With DFT (r2SCAN), we obtain for NaI2O4F3 (space group #12) a static dielectric constant of 18.1. With RPBE, we obtain for rhombohedral Bi (remark: doubtful) a density of states within about 0.4 eV of the Fermi level of 0.181 states/eV per atom. With B3LYP, we obtain for InAl2Sb3 (space group I-4m2) a calculated band gap of 1.86 eV. Calculations on KInTe2 (space group #140) with DFT (r2SCAN) yield a volume of 35.2 Å³/atom. As measured, it has a volume of 33.53 Å³/atom (diffraction). Calculations on the PtNiGe2 (0 1 0) surface (space group #11) (5.5 Å film) with r2SCAN+rVV10 (remark: doubtful: it includes the strain energy of another functional's geometry) yield a surface energy of 1.63 J/m2. With DFT (PBE), we obtain for RbCaGaF6 (space group #216) a density of 3.43 g/cm³, an energy above competing phases of 15 meV/atom and a cohesive energy of 4.48 eV/atom. With DFT (PBE), we obtain for BaSO4 (space group F-43m) a formation energy of -2.10 eV/atom. As measured, BaSO4 (Pnma) has a formation enthalpy of -1460 kJ/mol (high-temperature oxide melt solution calorimetry). With PBE0, we obtain for 2H-SiC (+0.8% biaxial strain in the (11-20) plane) a calculated smallest direct gap of 5.797 eV. As measured, unstrained SiC (3C, F-43m) has a smallest direct gap of 6.0 eV (298 K). Calculations on Au4PbSiP2Sb2 (space group #38) with DFT-LDA (remark: doubtful: it includes the strain energy of another functional's geometry) yield a formation energy of 0.19 eV/atom. Calculations on ScAgSb2 (space group P4/nmm) (wavelength: 1550, thickness: 10) with DFT (PBEsol) yield a least plasma energy over polarisations of 3.32 eV and a ratio of the second-greatest to the greatest of the three principal plasma energies of 1. Calculations on Lu2B4O8(C2O4) (space group P-1) with DFT (r2SCAN) yield a formation energy of -2.58 eV/atom. With DFT-LDA, we obtain for LiAg2CuSe2 (space group #187) (remark: doubtful: it includes the strain energy of another functional's geometry) a formation energy of -0.27 eV/atom. With revTPSS, we obtain for zinc-blende ZnO an energy relative to the wurtzite structure of 8.83 meV/atom. With PET-OMAD-S (machine-learned potential), we obtain for CoRu3Al4 (space group #229) a bulk modulus of 200 GPa. Calculations on GaSb with 40% AlSb, doped with 10^20.35 cm⁻³ Zn, grown at 695 °C with anion share 0.75 and 10^−4 bar of hydrogen, annealed at 350 °C with r2SCAN yield a log10 of the holes per cm³ of 20.35, a log10 of the solubility per cm³ of 20.73 and a supersaturation of -0.275 eV. Calculations on RbCoO2 (space group #63) with r2SCAN+rVV10 yield a bulk modulus of 40 GPa.